DFT-r2SCAN run on LiSi2P3 (space group Cc) finished: V/N = 18.9 Å³/atom
r2SCAN+rVV10 run on cubic TlCl (thallium monochloride) (space group P213) finished: calculated density = 6.67 g/cm³, E_compound − E_competing phases = 35 meV per atom, cohesive energy of the solid = 3.01 eV/atom; vs measured: TlCl (Pm-3m): cohesive energy = 508 kJ/mol (heats of formation); TlCl (cubic, Pm-3m): density = 7.004 g/cm³
DFT-r2SCAN run on hexagonal MgCrB4 (space group P6/mmm) finished: calculated density = 3.79 g/cm³, cohesive energy of the solid = 5.27 eV/atom, N(EF) = 0.28 per eV per atom
r2SCAN with independent particles and r2SCAN's gap run on orthorhombic Cs2TlBiH2 (space group Imm2), gap: own, wavelength: 589, thickness: 500 finished: high-frequency dielectric constant ε∞ in the independent-particle approximation = 8.11
r2SCAN+D3(BJ) run on InGaSSe, isolated sheet, bilayer, parallel stacking, S above a hollow site (remark: doubtful) finished: electron affinity χ = 3.88 eV
r2SCAN+rVV10 run on orthorhombic VO(OH)2 (oxovanadium(IV) hydroxide) (space group Imm2) finished: net magnetic moment μ = 0.00 μ_B/atom
DFT-r2SCAN run on cubic Li17Sr6Ni6 (space group Fm-3m) finished: calculated density = 2.72 g/cm³, E_compound − E_competing phases = 144 meV per atom, cohesive energy of the solid = 2.13 eV/atom, N(EF) = 0.37 per eV per atom
PET-OMat-S (machine-learned potential) run on tetragonal LaAlGe (lanthanum aluminum germanide) (space group I41md) finished: V/N = 23.7 Å³/atom; vs measured: volume = 23.23 Å³/atom (diffraction)
DFT-r2SCAN run on PbCd2O4 (space group Pbam) finished: formation energy = -1.17 eV/atom
DFT (LDA) run on Ga2TeSe (space group R3m), sheet, 3 layers finished: cleavage energy Ecl = 0.17 J m⁻²
PBE+D3(BJ) run on Ga2SeS (space group R3m), sheet, 3 layers finished: cleavage energy Ecl = 0.31 J m⁻²
PBEsol with the coupling to phonons run on AuTlPb (space group F-43m) finished: Sommerfeld coefficient = 5.09 mJ/(mol K²)
DFT-r2SCAN run on orthorhombic Tm3ScTe6 (space group Fdd2) finished: calculated density = 6.62 g/cm³, E_compound − E_competing phases = 1 meV per atom
r2SCAN+rVV10 run on NaBa2AsTe (space group P4/nmm) finished: E_compound − E_competing phases = 58 meV per atom
DFT-PBE run on B2 ruthenium monoaluminide (space group Pm-3m), P = 2.5 GPa finished: density of states N(E) averaged over approximately EF ± 0.2 eV = 0.799 states/eV per atom, Fermi-surface average of vF = 5.531 10⁵ m/s, intraband plasma frequency ωp (isotropic average) = 7.766 eV, (ρλ)_avg over directions = 5.574 10⁻¹⁶ Ω m²
r2SCAN+U run on tetragonal ThVO4 (space group P4/nmm) finished: maximum local magnetic moment = 0.70 Bohr magnetons, magnetization = 0.00 T, energy advantage of parallel spin alignment over the best alternative arrangement = -13 meV per magnetic atom
DFT-r2SCAN run on orthorhombic CsPbPS4 (space group Pnma) finished: calculated density = 4.10 g/cm³, cohesive energy of the solid = 3.52 eV/atom
PBE+U run on monoclinic LiTiV2O6 (space group Cm), -0.8% (100) biaxial strain finished: largest on-site spin moment = 1.497 Bohr magnetons
r2SCAN+rVV10, from the optical spectrum run on rhombohedral YI (yttrium monoiodide) (space group R-3m) finished: Drude plasma frequency = 1.41 eV
DFT-r2SCAN run on monoclinic SrB2S4 (space group Cc) finished: net magnetic moment μ = 0.00 μ_B/atom
DFT-PBEsol run on CuPt-ordered InAlP2 (space group R3m), on the lattice of InGaP2 finished: mean nearest-neighbour (NN) spacing = 2.405 Å, mean bond length between the Al site and its 4 nearest neighbours = 2.401 Å
DFT-HSE06 run on tetragonal Li2BaSnSe4 (space group I-42m) finished: calculated smallest valence-to-conduction band separation at the same k-point = 2.60 eV; vs measured: band gap = 2.18 eV (tetragonal)
DFT-HSE06 run on orthorhombic Pb3O2(CO3) (space group Cmc21) finished: calculated smallest valence-to-conduction band separation at the same k-point = 3.33 eV, calculated band gap including spin-orbit coupling = 3.16 eV
DFT-HSE06 run on orthorhombic Ni(OH)2 (nickelous hydroxide) (space group Pmn21) finished: formation energy = -1.19 eV/atom; vs measured: Ni(OH)2 (C6 type, P-3m1): formation enthalpy = -128.6 kcal/mol (298 K)